Simulation summary

Within r2SCAN meta-GGA, tetragonal Rb2In7Bi (P-4m2) is found to have a convex hull distance ΔE_hull of 21 meV atom⁻¹, an energy of cohesion of 2.30 eV per atom, a total density of states (TDOS) at EF of 0.40 per eV per atom, a γ_bare of 9.5 mJ/(mol K²), a crystallographic density Dx of 6.08 g/cm^3 and a DFT+SOC formation energy of -0.242 eV per atom.

Within PBEsol+DMFT, tetragonal CaCo2Ge2 (I4/mmm) is found to have a Sommerfeld parameter γ of 6.050 mJ/(mol K²).

Within r²SCAN+rVV10, orthorhombic In2Bi (Fmmm) is found to have a convex hull distance ΔE_hull of 75 meV atom⁻¹, an energy of cohesion of 2.56 eV per atom, a total density of states (TDOS) at EF of 0.42 per eV per atom, a γ_bare of 2.97 mJ/(mol K²), a crystallographic density Dx of 8.68 g/cm^3 and a DFT+SOC formation energy of 0.052 eV per atom. As measured, In2Bi (P63/mmc) has a Sommerfeld coefficient of 10.62 mJ/(mol K²) (at a low temperature, by relaxation calorimetry, on a polycrystal).

Within PBEsol+DMFT, tetragonal Ag2Rh3Zn (P4/mmm) is found to have a Sommerfeld parameter γ of 29.796 mJ/(mol K²).

Within r2SCAN meta-GGA, cubic Rh2MnIn (Fm-3m) is found to have a convex hull distance ΔE_hull of 0.0 meV atom⁻¹, an energy of cohesion of 4.66 eV per atom, a total density of states (TDOS) at EF of 0.33 per eV per atom, a γ_bare of 3.12 mJ/(mol K²) and a crystallographic density Dx of 10.21 g/cm^3.

monoclinic K3Ce2VSe6 (C2/m) was studied in r²SCAN+rVV10, where its convex hull distance ΔE_hull equals 47 meV atom⁻¹, its energy of cohesion equals 4.42 eV per atom, its total density of states (TDOS) at EF equals 0.72 per eV per atom, its γ_bare equals 20.4 mJ/(mol K²) and its crystallographic density Dx equals 4.52 g/cm^3.

cubic cobalt (Co) (Pm-3n) was studied in PBEsol+DMFT, where its Sommerfeld parameter γ equals 22.16 mJ/(mol K²). Experiment gives Co (P63/mmc) a Sommerfeld coefficient of 4.73 mJ/(mol K²) (low-temperature specific heat).

amorphous Co73B16Hf6Si5 was studied in r2SCAN meta-GGA (remark: a learned potential made the glass), where its vibrational entropy (300 K) equals 3.19 k_B per atom and its zero-point vibrational energy equals 46.4 meV atom⁻¹.

L12 Ni3Ge (element: Ni) was studied in r²SCAN, harmonic, where its ratio of the frequencies just above and just below the lowest phonon gap in r2SCAN (1 for a gapless spectrum) equals 1, its r2SCAN ZPE equals 36.1 meV atom⁻¹, its entropy of lattice vibrations at 298 K at the r2SCAN level equals 115.6 J/(mol K), its Ni phonon band center from r2SCAN equals 201 cm⁻¹, its mean force constant of Ni (r2SCAN) equals 153 N/m and its 1D u_rms(Ni) at 0 K (r2SCAN) equals 0.0403 Å.

Within r2SCAN meta-GGA, monoclinic Sr6Ag3Zn (P21/m) is found to have a convex hull distance ΔE_hull of 56 meV atom⁻¹, an energy of cohesion of 2.25 eV per atom, a total density of states (TDOS) at EF of 0.72 per eV per atom, a γ_bare of 16.9 mJ/(mol K²) and a crystallographic density Dx of 4.08 g/cm^3.

Within r²SCAN, harmonic, tetragonal CaZnF4 (I41/a) is found to have a ratio of the frequencies just above and just below the lowest phonon gap in r2SCAN (1 for a gapless spectrum) of 1.02, a r2SCAN ZPE of 47.5 meV atom⁻¹ and an entropy of lattice vibrations at 298 K at the r2SCAN level of 153.6 J/(mol K).

Within PBEsol+DMFT, ScCr4C4 (I4/m) (at 6 GPa) is found to have a Sommerfeld parameter γ of 21.078 mJ/(mol K²).